r2SCAN+U predicts that NiSb2O4 (P42/mbc, No. 135) has a lattice vibrational free energy at 50 K of 59 meV per atom, a lattice vibrational free energy at 100 K of 57 meV per atom, a lattice vibrational free energy at 200 K of 45 meV per atom, a lattice vibrational free energy at 298 K of 24 meV per atom, a lattice vibrational free energy at 600 K of -75 meV per atom and a lattice vibrational free energy at 1000 K of -262 meV per atom. r2SCAN+rVV10 gives Sr3GeBr2 (Immm, No. 71) a computed smallest valence-to-conduction band separation at the same k-point of 0.31 eV. r2SCAN meta-GGA gives an YPdGa2Al4(1 0 2) slab (P4/mmm, No. 123) (terminated by Al over Ga) a directionally averaged tensile surface stress of 1.3 N/m. r2SCAN with the coupling to phonons predicts that Pt7Cu (Fm-3m, No. 225) has an electronic specific heat coefficient γ calculated with r2SCAN of 34.19 mJ/(mol K²). r2SCAN meta-GGA gives ZrRhPdAl (I-4m2, No. 119) an average atomic basin volume of zirconium from Bader analysis of 12.7 Å³, an average atomic basin volume of rhodium from Bader analysis of 21.4 Å³, an average atomic basin volume of palladium from Bader analysis of 19.9 Å³ and an average atomic basin volume of aluminum from Bader analysis of 9.9 Å³. r2SCAN+rVV10 gives Rb4CeDy3S8 (R-3m, No. 166) an average Bader charge of Rb of 0.80 e, an average Bader charge of Ce of 1.88 e, an average Bader charge of Dy of 1.97 e and an average Bader charge of S of -1.37 e. a hybrid's calculation of manganese's light (HSE06 ΔSCF on r2SCAN+U's structure, scaled to measurement) predicts that alpha-BaCaAlF7 has a luminescence energy of divalent manganese of 2.328 eV. r2SCAN meta-GGA gives LaIr2O6 (P-31m, No. 162) an rms atomic displacement of lanthanum per Cartesian direction at 0 K of 0.036 angstrom, an rms atomic displacement of iridium per Cartesian direction at 0 K of 0.028 angstrom and an rms atomic displacement of oxygen per Cartesian direction at 0 K of 0.056 angstrom. r2SCAN with spin–orbit coupling gives holes in Cd2TeSe (P3m1) (remark: The undoped crystal's own electrons and holes change the coefficient by 10 μV/K or more up to 10¹⁸ per cm³ at 600 K and up to 10¹⁹ at 900 K, and the second set's often at heavier doping and lower temperature too. Those values, of which some even have their sign reversed, hang on the gap, and on giving electrons and holes the same relaxation time. r2SCAN usually makes a gap too narrow. HSE06 gives these bands a gap of 0.78 eV) a Seebeck coefficient at room temperature and a carrier concentration of 1e+18 cm⁻³ of 396 μV K⁻¹, a Seebeck coefficient at room temperature and a carrier concentration of 1e+19 cm⁻³ of 211 μV K⁻¹, a Seebeck coefficient at room temperature and a carrier concentration of 1e+20 cm⁻³ of 84 μV K⁻¹ and a Seebeck coefficient at room temperature and a carrier concentration of 1e+21 cm⁻³ of 26 μV K⁻¹. r2SCAN meta-GGA gives SrPd3Sn2 (P6/mmm, No. 191) a Pd 4d orbital occupancy per atom of 9.4, a DOS-weighted average of E − E_F over occupied Pd 4d states of -3.30 eV, a Sn 5s orbital occupancy per atom of 1.4, a DOS-weighted average of E − E_F over occupied Sn 5s states of -8.13 eV, a Sn 5p orbital occupancy per atom of 2.9 and a DOS-weighted average of E − E_F over occupied Sn 5p states of -3.44 eV. r2SCAN meta-GGA predicts that TiVC2 (C2/m, No. 12) has a phonon-limited resistivity at room temperature along the most conductive direction (r2SCAN) of 31.04 micro-ohm cm, a resistivity ratio of the least conductive to the most conductive direction at the r2SCAN level of 1.22, a phonon-limited resistivity at 77 K from the Ziman formula (r2SCAN) of 2.66 micro-ohm cm, a temperature coefficient of the phonon-limited resistivity at room temperature in r2SCAN of 0.452 % per K, a Drude scattering time τ at room temperature of 6.96 fs and a plasma energy ħω_p (r2SCAN) of 4.49 eV. r2SCAN meta-GGA predicts that Sr2Pt (Pnnm, No. 58) has an ε_1 at 633 nm of -6.1 and an optical dielectric constant (imaginary part, 633 nm) of 9.7. r2SCAN with spin–orbit coupling predicts that holes in Sr3WO6 (C2/m, No. 12) has a Seebeck coefficient at 600 K and a carrier concentration of 1e+18 cm⁻³ of 793 μV K⁻¹, a Seebeck coefficient at 600 K and a carrier concentration of 1e+19 cm⁻³ of 595 μV K⁻¹, a Seebeck coefficient at 600 K and a carrier concentration of 1e+20 cm⁻³ of 399 μV K⁻¹ and a Seebeck coefficient at 600 K and a carrier concentration of 1e+21 cm⁻³ of 219 μV K⁻¹. r2SCAN+rVV10 predicts that the 119Sn Mössbauer spectrum of LaSnBr5 (P21/m, No. 11) has a chemical isomer shift of tin relative to SnO2 or CaSnO3 of 4.12 mm/s, a quadrupole splitting ΔE_Q of Sn of 0.47 mm/s, an electric field gradient (EFG) V_zz at tin nuclei of -5.43 ×10²¹ V/m² and an asymmetry parameter η of the Sn EFG tensor of 0.55. HSE06 hybrid DFT predicts that SrPt2Hg3 (P6/mmm, No. 191) (same cell size and shape as SrPt2Zn3) has a lowest Γ-point phonon frequency excluding acoustic modes (imaginary reported as negative) of -40.56 cm^-1. r2SCAN+rVV10 predicts that C14H12Br4Hg2N4 (P-1, No. 2) has an average atomic basin volume of mercury from Bader analysis of 22.8 Å³, an average atomic basin volume of carbon from Bader analysis of 10.5 Å³, an average atomic basin volume of nitrogen from Bader analysis of 11.9 Å³, an average atomic basin volume of hydrogen from Bader analysis of 6.3 Å³ and an average atomic basin volume of bromine from Bader analysis of 37.3 Å³. HSE06 with spin–orbit coupling gives the Hg0.3125Zn0.6875S0.125Se0.875/CdS1−xTex (x = 0.1875) heterojunction (substrate: InP(001)) a CBM of the second layer relative to the first layer of 0.092 eV, a VBM of the first layer relative to the second layer of 0.144 eV, a computed E_g(first layer) of 1.238 eV and a computed E_g(second layer) of 1.474 eV. r2SCAN meta-GGA predicts that La2SbS5Br (Pnma) has a V/N of 24.7 Å3/atom. r2SCAN meta-GGA predicts that Li2CeSmSe4 (P2/m, No. 10) has a V/N of 24.8 Å3/atom. r2SCAN+rVV10 predicts that the (110) surface of K2SnSe3 (P-1) (ending in K over Se, from the bulk band edges) has a surface ionization energy of 4.97 eV. DFT (PBEsol) gives MoMn3S4 (P-43m, No. 215) (remark: doubtful) a V/N of 18.8 Å3/atom. r2SCAN+rVV10 gives LaBiPdS5 (P21/c, No. 14) a ρ of 5.25 g cm⁻³, an E_compound − E_competing phases of 89 meV per atom and a crystal binding energy relative to isolated atoms of 4.32 eV atom⁻¹. r2SCAN meta-GGA predicts that LaNiGeN (P4/nmm, No. 129) has a ρ of 7.36 g cm⁻³. r2SCAN meta-GGA predicts that Ca3Zn7Ga4 (C2/m, No. 12) has a CIELAB lightness L* of 85, a CIELAB a* of -1, a b* of 5 and a C*_ab of 5. r2SCAN meta-GGA predicts that MgAg5Ga6 (C2/m, No. 12) has an electric field gradient (EFG) V_zz at magnesium nuclei of -1.03 ×10²¹ V/m², an asymmetry parameter η of the Mg EFG tensor of 0.50, an absolute value of the nuclear quadrupole coupling constant of magnesium of 4.97 MHz and a highest ν_NQR(Mg) of 1.43 MHz. r2SCAN+rVV10 gives YGe (001) (Cmcm) on InGaN2 (010) (Pmc21) [wurtzite (10-10)] a shortest interatomic distance across the interface of 2.23 angstrom and an interface dipole of -0.69 eV. DFT (PBEsol) predicts that Mo2Al3 (I4/mmm, No. 139) ((001) plane strained biaxially by +2.4%) has a V/N of 15.5 Å3/atom. r2SCAN shifted to the HSE06 gap predicts that CsNaOs2O8 (P-3m1, No. 164) has a refractive index at 589 nm (E ⊥ c) of 1.69 and a refractive index along the c axis at 589 nm of 1.70. r2SCAN+U+rVV10 predicts that Cs2KCu2Br6 (C2/m, No. 12) has a nearest-neighbour bond length d(Cu–Br) of 2.32 angstrom, a nearest-neighbour bond length d(K–Br) of 3.17 angstrom and a nearest-neighbour bond length d(Cs–Br) of 3.60 angstrom. DFT (PBEsol) predicts that Pd5Sn (C2/m, No. 12) has a near-Fermi-level density of states (DOS, window half-width ≈ 0.2 eV) of 0.585 states/eV per atom. DFT (PBEsol) predicts that AcLaTl2Te3Se (C2/m, No. 12) ((001) plane strained biaxially by -0.5%) has a V/N of 35.9 Å3/atom. r2SCAN meta-GGA predicts that NbO2F (Cc) has a shear modulus μ of 42.9 GPa, a modulus of elasticity in tension of 79.2 GPa, a Poisson coefficient of -0.08, a ρ of 4.03 g cm⁻³, an incompressibility K of 16.3 GPa and a universal anisotropy index A^U of 2.8. In experiments on NbO2F (Pm-3m), the density is 4 g/cm³. In experiments on NbO2F (alloy, Pm-3m), the bulk modulus is 24.8 GPa (synchrotron X-ray diffraction in a diamond anvil cell).